{"compound": "Ba3SnO4", "space_group": "#31", "system": "p-type conduction", "method": "HSE06 + spin-orbit coupling", "Seebeck coefficient S at T = 600 K and doping concentration 1e+18 cm⁻³ [μV K⁻¹]": 624, "Seebeck coefficient S at T = 600 K and doping concentration 1e+19 cm⁻³ [μV K⁻¹]": 427, "Seebeck coefficient S at T = 600 K and doping concentration 1e+20 cm⁻³ [μV K⁻¹]": 236, "Seebeck coefficient S at T = 600 K and doping concentration 1e+21 cm⁻³ [μV K⁻¹]": 87}
{"compound": "TiTaRe2", "space_group": "#225", "method": "DFT (r2SCAN)", "V/N [Å³ per atom]": 15.6}
{"compound": "CaF2-type CoSi2", "method": "HSEsol", "unit-cell parameter a [angstrom]": 5.266, "measured": "a = 5.364 Å (cubic)"}
{"compound": "RuAl (100)/B6O (10-11) interface", "method": "r2SCAN+rVV10", "shortest film–substrate distance [angstrom]": 1.99, "interface dipole potential [eV]": -0.889}
{"compound": "Li6O(PO4)Br", "space_group": "#216", "system": "n-type conduction", "method": "r2SCAN + spin-orbit coupling", "Seebeck coefficient S at T = 600 K and doping concentration 1e+18 cm⁻³ [μV K⁻¹]": -506, "Seebeck coefficient S at T = 600 K and doping concentration 1e+19 cm⁻³ [μV K⁻¹]": -310, "Seebeck coefficient S at T = 600 K and doping concentration 1e+20 cm⁻³ [μV K⁻¹]": -134}
{"compound": "Y2Mn3FeGe4", "space_group": "#115", "method": "DFT (r2SCAN)", "remark": "metallic, and in good metals electrons carry most of the heat", "bulk modulus divided by modulus of rigidity": 1.58, "speed of longitudinal sound waves [km/s]": 5.07, "sound velocity v_T (shear mode) [km/s]": 2.97, "average speed of sound [km/s]": 3.30, "T_Debye [K]": 377, "lower limit of lattice thermal conductivity [W/mK]": 0.90}
{"compound": "Ga3Al2As4Sb", "space_group": "#8", "system": "(010) slab, thickness t = 8.2 Å", "method": "HSE12s", "theoretical lowest direct band-gap energy E_dir [eV]": 1.815}
{"compound": "Na2PdSe2", "space_group": "#36", "method": "HSE06 + spin-orbit coupling", "undoped thermopower S at 900 K with relaxation time inversely proportional to the DOS [μV K⁻¹]": -478}
{"compound": "La3CuGe2", "space_group": "#62", "method": "DFT (r2SCAN)", "mean Bader atomic volume of lanthanum [Å3]": 26.2, "mean Bader atomic volume of copper [Å3]": 19.1, "mean Bader atomic volume of germanium [Å3]": 31.7}
{"compound": "RbMg2In2Cl7", "space_group": "C2/m", "method": "r2SCAN+rVV10", "shortest Mg–Cl distance [angstrom]": 2.45, "shortest In–Cl distance [angstrom]": 3.02, "shortest Rb–Cl distance [angstrom]": 3.48}
{"compound": "Si0.5625Ge0.4375/Ge heterojunction, pseudomorphic on Si0.25Ge0.75(001)", "method": "HSE06 + spin-orbit coupling", "conduction-band offset (second layer minus the first layer) [eV]": 0.352, "valence-band offset (first layer minus the second layer) [eV]": -0.447, "theoretical band gap E_g of the first layer [eV]": 0.798, "theoretical band gap E_g of the second layer [eV]": 0.704}
{"compound": "NbTiSi", "space_group": "#139", "method": "hybrid DFT (HSE06)", "lowest zone-centre optic mode frequency (negative when imaginary) [1/cm]": 137.6}
{"compound": "Ni2Ga2Ge2O9", "space_group": "#165", "system": "temperature: 300", "method": "r2SCAN+U", "remark": "without scattering by spins", "maximum directional κ_L at 300 K from the r2SCAN+U phonon Boltzmann transport equation [W/mK]": 15.43, "κ_l,avg (300 K, isotopically pure, BTE, r²SCAN+U) [W/mK]": 12.71, "BTE-calculated LTC along the a axis at 300 K using r2SCAN+U [W/mK]": 10.94, "κ_lat,b (300 K, BTE, r²SCAN+U) [W/mK]": 10.94, "r²SCAN+U Boltzmann transport lattice thermal conductivity κ_lat along [001] at 300 K [W/mK]": 15.43}
{"compound": "CaSe (100)/BaMg2Bi2 (0001) interface", "method": "r2SCAN+rVV10", "work per unit area to separate the interface into two free surfaces [J m⁻²]": 0.731, "shortest film–substrate distance [angstrom]": 2.68, "interface dipole potential [eV]": -0.676}
{"compound": "Ti2Rh2Zn3", "space_group": "#12", "method": "DFT (r2SCAN)", "second-order elastic constant C46 [GPa]": 19.8}
{"compound": "CaHfTiPt2", "space_group": "I-4m2", "method": "DFT (r2SCAN)", "remark": "metallic, and in good metals electrons carry most of the heat", "electronic thermal conductivity from the Wiedemann–Franz law at 300 K [W/mK]": 30, "bulk modulus divided by modulus of rigidity": 2.98, "speed of longitudinal sound waves [km/s]": 4.12, "sound velocity v_T (shear mode) [km/s]": 1.99, "average speed of sound [km/s]": 2.23, "T_Debye [K]": 239, "lower limit of lattice thermal conductivity [W/mK]": 0.58}
{"compound": "Fe6PdPt5", "space_group": "Immm", "method": "DFT (r2SCAN)", "shear modulus [GPa]": 84.3, "elastic modulus (E) [GPa]": 223, "lateral contraction ratio ν": 0.32, "density ρ [g/cm³]": 14.1, "hydrostatic bulk modulus [GPa]": 210, "universal anisotropic index": 0.94}
{"compound": "TaNi3", "space_group": "#221", "method": "DFT (PBEsol)", "V/N [Å³ per atom]": 12.0, "measured": "TaNi3 (Pmmn): volume 12.22 Å³/atom (diffraction)"}
{"compound": "CePI", "space_group": "#12", "method": "r2SCAN+rVV10", "energy above the convex hull [meV atom⁻¹]": 71, "energy of cohesion [eV atom⁻¹]": 4.57, "density ρ [g/cm³]": 5.02, "ΔH_f (incl. SOC) [eV atom⁻¹]": -1.445}
{"compound": "CaYSeS", "space_group": "#123", "system": "superlattice with a 3 + 3 repeat", "method": "hybrid DFT (HSE06)", "V/N [Å³ per atom]": 23.1}
{"compound": "Se2O", "space_group": "#5", "method": "DD-RSH-CAM", "theoretical bandgap [eV]": 2.64}
{"compound": "ordered Hf0.5Zr0.5O2", "space_group": "#7", "system": "substitutional gallium on the hafnium site adjacent to an interstitial hydrogen atom, compositionally ordered alloy", "method": "DFT (r2SCAN)", "(+1/0) defect level above the top of the valence band [eV]": -0.07, "(0/-2) defect level above the top of the valence band [eV]": 3.47}
{"compound": "Ra2B5O9I", "space_group": "Pnn2", "system": "Si on B's site, site 4c at 0.18 0.3 0.5, in the growth that favours it most", "method": "r2SCAN with HSE06 band edges", "remark": "further charges may be stable", "defect formation energy ΔH_D,q (q = +1, E_F = E_V) [eV]": -2.58, "defect formation energy ΔH_D,q (q = -1, E_F = E_V) [eV]": 7.00}
{"compound": "Hg2SiSe4", "space_group": "#121", "method": "SG4", "remark": "doubtful", "direction-averaged hole mass m_h (harmonic mean) [m0]": 0.222}